Compound & Symmetry & Case & Theory & Remark & Result & measured \\
\hline
Fe5RhIr2 & I4/mmm & - & r²SCAN & - & E above hull 0.0 meV atom⁻¹; cohesion energy 5.57 eV atom⁻¹; density of states at the Fermi level 0.29 per eV per atom; unrenormalized Sommerfeld coefficient γ0 5.52 mJ/(mol K²); mass density 12.1 g/cm³; formation energy E_f calculated with spin–orbit coupling (SOC) -0.188 eV atom⁻¹ & - \\
ScCrRu4Ga2 & P4/mmm & - & r²SCAN & - & E above hull 23 meV atom⁻¹; cohesion energy 5.14 eV atom⁻¹; density of states at the Fermi level 0.65 per eV per atom; unrenormalized Sommerfeld coefficient γ0 12.24 mJ/(mol K²); mass density 9.55 g/cm³ & - \\
Sc7Ru3 & C2/m & - & r²SCAN & - & E above hull 99 meV atom⁻¹; cohesion energy 5.07 eV atom⁻¹; density of states at the Fermi level 0.80 per eV per atom; unrenormalized Sommerfeld coefficient γ0 18.8 mJ/(mol K²); mass density 5.32 g/cm³ & - \\
Sr2Mg2Ga & C2/c & - & r²SCAN & - & E above hull 64 meV atom⁻¹; cohesion energy 2.18 eV atom⁻¹; density of states at the Fermi level 0.57 per eV per atom; unrenormalized Sommerfeld coefficient γ0 6.70 mJ/(mol K²); mass density 3.15 g/cm³ & - \\
CsCl-type MnNi & - & - & r²SCAN & - & E above hull 0.0 meV atom⁻¹; cohesion energy 4.23 eV atom⁻¹; density of states at the Fermi level 0.51 per eV per atom; unrenormalized Sommerfeld coefficient γ0 2.38 mJ/(mol K²); mass density 7.57 g/cm³ & MnNi (L1_0, P4/mmm): Sommerfeld coefficient = 0.62 mJ/(mol K²) (low-temperature specific heat) \\
Zr2Zn2In & P4/mbm & - & r²SCAN & - & E above hull 47 meV atom⁻¹; cohesion energy 3.71 eV atom⁻¹; density of states at the Fermi level 0.42 per eV per atom; unrenormalized Sommerfeld coefficient γ0 5.00 mJ/(mol K²); mass density 7.49 g/cm³ & - \\
Sr3Pd3Ga & C2/m & - & r²SCAN & - & E above hull 30 meV atom⁻¹; cohesion energy 3.58 eV atom⁻¹; density of states at the Fermi level 0.42 per eV per atom; unrenormalized Sommerfeld coefficient γ0 7.00 mJ/(mol K²); mass density 6.04 g/cm³ & - \\
Ni3Se4O10Cl2 & C2/m & - & r2SCAN+U & - & S_vib at 50 K 42 J/(mol K); S_vib at 100 K 131 J/(mol K); S_vib at 200 K 304 J/(mol K); S_vib at 298 K 443 J/(mol K); S_vib at 600 K 730 J/(mol K); S_vib at 1000 K 961 J/(mol K) & - \\
Cs2MnTiSe4 & Fddd & - & r2SCAN+rVV10 & - & heat capacity at 50 K and constant volume 102.4 J/(mol K); heat capacity at 100 K and constant volume 147.2 J/(mol K); heat capacity at 200 K and constant volume 180.0 J/(mol K); heat capacity at 298 K and constant volume 189.6 J/(mol K); heat capacity at 600 K and constant volume 196.8 J/(mol K); heat capacity at 1000 K and constant volume 198.4 J/(mol K) & - \\
Sc3VRu4 & R-3m & - & PBEsol+DMFT & - & Sommerfeld coefficient γ 10.272 mJ/(mol K²) & - \\
Ta3S2 & Aem2 & - & r²SCAN & - & E above hull 0.0 meV atom⁻¹; cohesion energy 6.84 eV atom⁻¹; density of states at the Fermi level 0.07 per eV per atom; unrenormalized Sommerfeld coefficient γ0 0.85 mJ/(mol K²); mass density 11 g/cm³; formation energy E_f calculated with spin–orbit coupling (SOC) -0.881 eV atom⁻¹ & - \\
PtAl alloyed with Cu at 6 of 12 Pt positions & - & - & r²SCAN & it fails the test of stability & ΔV/V on formation from the elements -4.41 %; formation enthalpy -0.683 eV/atom; ΔE vs. competing phases 0.082 eV/atom & - \\
Cr3CoNiSiC & F-43m & double counting: fixed, bands: r2scan, kelvin: 600 & r2SCAN+DMFT at 600 K with a fixed double counting & - & minimum of the magnetic-ion character at the VBM and at the CBM (DMFT, 0 if gapless or if the gap is set by a wide band) 0.00 %; electronic heat capacity coefficient by DMFT 43.4 mJ/(mol K²) & - \\
Ti2TaPb & P4/mmm & - & PET-OMAD-S (machine-learned potential) & - & lowest zone-center optical phonon frequency (negative if imaginary) 95.54 cm-1; average linear CTE at 300 K 11.32 ×10⁻⁶ K⁻¹; heat-capacity-weighted average of the mode Grüneisen parameters at 300 K 1.748; molar heat capacity at constant pressure and 300 K 96.72 J/(mol K); standard entropy at 298.15 K 144.84 J/(mol K) & - \\
MoCr3Ga2C2 & P3m1 & - & r²SCAN & - & E above hull 1 meV atom⁻¹; cohesion energy 4.75 eV atom⁻¹; density of states at the Fermi level 0.24 per eV per atom; unrenormalized Sommerfeld coefficient γ0 4.48 mJ/(mol K²); mass density 7.02 g/cm³ & - \\
La2Ni3PdGe4 & P-4m2 & - & r²SCAN & - & E above hull 10 meV atom⁻¹; cohesion energy 4.89 eV atom⁻¹; density of states at the Fermi level 0.60 per eV per atom; unrenormalized Sommerfeld coefficient γ0 14.2 mJ/(mol K²); mass density 8.02 g/cm³ & - \\
Ti4O5 & I4/m & +1% biaxial strain parallel to (100) & PBEsol+DMFT & - & Sommerfeld coefficient γ 13.725 mJ/(mol K²) & - \\
Ti2CoN2 & I4/mmm & constrained to the Hf2CoN2 lattice & PBEsol+DMFT & - & Sommerfeld coefficient γ 33.480 mJ/(mol K²) & - \\
B2 FeSi & - & at 12 GPa & GGA-PBEsol & - & average linear CTE at 300 K 7.159 ×10⁻⁶ K⁻¹; heat-capacity-weighted average of the mode Grüneisen parameters at 300 K 1.945; molar heat capacity at constant pressure and 300 K 41.42 J/(mol K); standard entropy at 298.15 K 35.36 J/(mol K) & FeSi (P213) at ambient pressure: linear thermal expansion coefficient = 13 10⁻⁶/K (298 K), heat capacity = 11.6 cal/(mol K) (293 K), standard entropy = 46.02 J/(mol K) \\
CaAuP & P63/mmc & - & GGA-PBEsol & - & standard entropy at 298.15 K 109.77 J/(mol K) & - \\
L12 TiAl3 & Pm-3m & - & r2SCAN, harmonic, at constant volume & - & isochoric heat capacity at 298 K from r2SCAN harmonic lattice dynamics 87.2 J/(mol K) & TiAl3 (I4/mmm): heat capacity = 90.48 J/(mol K) (powder, 298.15 K, adiabatic calorimetry) \\
Sc2RuIr & Fm-3m & - & PBEsol+DMFT & - & Sommerfeld coefficient γ 4.584 mJ/(mol K²) & - \\
Ba4MgSi2N6 & Fddd & - & r²SCAN & - & heat capacity at 50 K and constant volume 69 J/(mol K); heat capacity at 100 K and constant volume 131 J/(mol K); heat capacity at 200 K and constant volume 207 J/(mol K); heat capacity at 298 K and constant volume 250 J/(mol K); heat capacity at 600 K and constant volume 299 J/(mol K); heat capacity at 1000 K and constant volume 315 J/(mol K) & - \\
Ti7SiN8 & Fm-3m & - & r²SCAN & - & S_vib at 50 K 5 J/(mol K); S_vib at 100 K 35 J/(mol K); S_vib at 200 K 139 J/(mol K); S_vib at 298 K 240 J/(mol K); S_vib at 600 K 475 J/(mol K); S_vib at 1000 K 667 J/(mol K) & - \\
CoGa4Al & I4/mcm & - & r2SCAN, quasi-harmonic to first order, at constant pressure, with the electrons' part, if any & - & r2SCAN isobaric heat capacity at 300 K 145.8 J/(mol K) & - \\
RuIr & Pmmn & - & r²SCAN & - & E above hull 21 meV atom⁻¹; cohesion energy 6.74 eV atom⁻¹; density of states at the Fermi level 0.84 per eV per atom; unrenormalized Sommerfeld coefficient γ0 3.98 mJ/(mol K²); mass density 17.58 g/cm³; formation energy E_f calculated with spin–orbit coupling (SOC) -0.035 eV atom⁻¹ & - \\
Fe2O2(TeO3) & P21/c & - & r2SCAN+U & - & S_vib at 50 K 8.8 J/(mol K); S_vib at 100 K 35.2 J/(mol K); S_vib at 200 K 99.2 J/(mol K); S_vib at 298 K 154.4 J/(mol K); S_vib at 600 K 275.2 J/(mol K); S_vib at 1000 K 372.8 J/(mol K) & - \\
BiRuO3 & Pm-3m & - & PBEsol+DMFT & - & Sommerfeld coefficient γ 16.915 mJ/(mol K²) & - \\
CuAl2Cl8 & P21/c & - & r2SCAN+rVV10 & - & S_vib at 50 K 63 J/(mol K); S_vib at 100 K 151 J/(mol K); S_vib at 200 K 284 J/(mol K); S_vib at 298 K 376 J/(mol K); S_vib at 600 K 557 J/(mol K); S_vib at 1000 K 694 J/(mol K) & - \\
non-crystalline ITZO (Zn:In:Sn = 55:37:8) & - & - & r2SCAN+rVV10 & a learned potential made the glass & phonon contribution to the entropy at 300 K 2.77 k_B per atom; vibrational zero-point energy 59.0 meV atom⁻¹ & - \\
CuFeAlO4 & P4122 & - & r2SCAN+U & - & E above hull 87 meV atom⁻¹; density of states at the Fermi level 0.04 per eV per atom; unrenormalized Sommerfeld coefficient γ0 0.56 mJ/(mol K²); mass density 5.02 g/cm³ & - \\
PdGa6Al & C2/m & - & r²SCAN & - & E above hull 109 meV atom⁻¹; cohesion energy 3.21 eV atom⁻¹; density of states at the Fermi level 0.31 per eV per atom; unrenormalized Sommerfeld coefficient γ0 5.76 mJ/(mol K²); mass density 6.51 g/cm³ & - \\